| Crystal | Space group | Case | Functional | Remark | Result | experimental value |
|---|---|---|---|---|---|---|
| ZnMg2Se2Te | I-4m2 | +2.25% shear deformation between [100] and [001] | GW (G0W0 from r2SCAN) | - | calculated min. direct gap 3.199 eV | - |
| ordered Ga0.2Al0.8As0.8Sb0.2 | Imm2 | +0.75% (001) biaxial strain | LC-ωPBE | doubtful: the k-mesh, or the interpolation on it, may be too coarse | calculated min. direct gap 7.190 eV | - |
| Zr3Pt4Sb2As2 | I-42m | - | mBEEF | - | calculated min. direct gap 0.857 eV | - |
| spinel Al2CdO4 | - | 4 GPa | optB88-vdW | - | calculated min. direct gap 3.029 eV | - |
| zircon-type VLuO4 | I4_1/amd | -1% [110] uniaxial strain | DD-RSH-CAM+SOC | - | calculated min. direct gap 6.072 eV | unstrained VLuO4 (I41/amd): band gap = 3.76 eV (optical absorption) |
| GaPtNb | F-43m | - | vdW-DF3-opt1 | - | calculated min. direct gap 0.437 eV | - |
| Mg5S3Se2 | Immm | - | evGW0@PBEsol | - | calculated min. direct gap 3.251 eV | - |
| BiAsS3(001) | Pnma | 13.0 Å slab | HSE06 | - | calculated min. direct gap 1.652 eV | - |
| Y2Cu2O5 | C2/m | (010) surface, 5.8 Å film | PBEsol | doubtful: the gap is so narrow that the bands may be crossed or inverted | calculated min. direct gap 0.192 eV | - |
| ordered GaSe0.5S0.5 | Cm | - | HSE06+D3 | - | calculated min. direct gap 2.656 eV; Voigt–Reuss–Hill shear modulus 13.65 GPa; VRH-averaged elastic modulus E 33.13 GPa; ν_H 0.214; speed of sound (longitudinal, polycrystalline) 2.987 km s⁻¹; speed of sound (shear waves, polycrystal) 1.802 km s⁻¹ | - |
| ordered Mg0.2Cd0.4Zn0.4S | Imm2 | - | r2SCAN+D3(BJ) | - | calculated min. direct gap 2.166 eV | - |
| rocksalt LiI(110) | - | 8.4 Å slab | evGW0@r2SCAN | - | calculated min. direct gap 6.646 eV | bulk LiI (NaCl structure, Fm-3m): band gap = 6.1 eV |
| SnZr2S2Se4 | P3m1 | +2.4% [11-20] uniaxial strain | HSE06+D3(BJ) | - | calculated min. direct gap 1.497 eV; energy difference ΔE with respect to the unstrained lattice 4.805 meV per atom; σ_uniaxial (tensile > 0) 2.749 GPa | - |
| CdLiNaO2 | C2/m | +2.25% (001) biaxial strain | PBEsol | - | calculated min. direct gap 1.022 eV | - |
| ordered Sc0.6Ga0.4N(010) | Immm | 8.9 Å slab | HSE06 | - | calculated min. direct gap 2.008 eV | - |
| HgAg2GeSSe3 | Cm | +1% (001) biaxial strain | LDA | doubtful: the gap is so narrow that the bands may be crossed or inverted | calculated min. direct gap 0.035 eV | - |
| AlLaCl6 | Fm-3m | - | DD-RSH-CAM | doubtful: the k-points may have missed a band edge, or a crossing of bands | calculated min. direct gap 7.569 eV | - |
| Zr3Ge3N8 | R-3m | - | r2SCANh | - | calculated min. direct gap 2.605 eV | - |
| PbLiF3 | R3m | - | DD-r2SCANH | - | calculated min. direct gap 6.924 eV | - |
| AgAlO2 | Pna21 | +4.5% uniaxial strain along [001] | GW (G0W0 from PBEsol) | - | calculated min. direct gap 2.356 eV | - |
| K2Li2ThO4 | C2/m | - | r2SCAN0 | - | calculated min. direct gap 5.690 eV | - |
| ordered GaP0.875As0.125 | R3m | - | PBEsol | - | calculated min. direct gap 1.277 eV | - |
| ordered Sn0.1Ge0.3Si0.6 | Imm2 | -1.5% (100) biaxial strain | HSE06 | - | calculated min. direct gap 0.453 eV; energy difference ΔE with respect to the unstrained lattice 6.054 meV per atom; mean in-plane normal stress in the tension-positive convention -2.968 GPa | - |
| NaCsPH(11-20) | P3m1 | 20.3 Å slab | rMS-RPBEl | - | calculated min. direct gap 1.427 eV | - |
| CuKCl2 | I-42d | - | PBEsol | - | calculated min. direct gap 1.375 eV | - |
| Pt3TiS6Se2 | P3m1 | - | HSE06+D3(BJ) | doubtful: the gap is so narrow that the bands may be crossed or inverted | calculated min. direct gap 0.188 eV | - |
| CaB2Se4 | I4/m | - | MN15-L | - | calculated min. direct gap 2.583 eV | - |
| chalcopyrite AlCuSe2 | - | -2% (100) biaxial strain | ωB97X | - | calculated min. direct gap 6.862 eV | unstrained AlCuSe2 (I-42d): band gap = 2.7 eV |
| ZnSnMg2O4 | P2/m | 16 GPa | r2SCAN | - | calculated min. direct gap 1.196 eV | - |
| BaSbO3 | R-3 | -2.25% (11-20) biaxial strain | PBEsol | - | calculated min. direct gap 1.621 eV | unstrained BaSbO3 (breathing-distorted cubic perovskite, Fm-3m): smallest direct gap = 2.54 eV (powder, 300 K, diffuse reflectance spectroscopy) |
| GaAs5Se6Te3 | P3m1 | +3% (0001) biaxial strain | B3LYP | - | calculated min. direct gap 1.092 eV | - |
| BiInO4 | P2/c | constrained to the YBiO4 lattice | r2SCAN | doubtful: the gap is so narrow that the bands may be crossed or inverted | calculated min. direct gap 0.067 eV | - |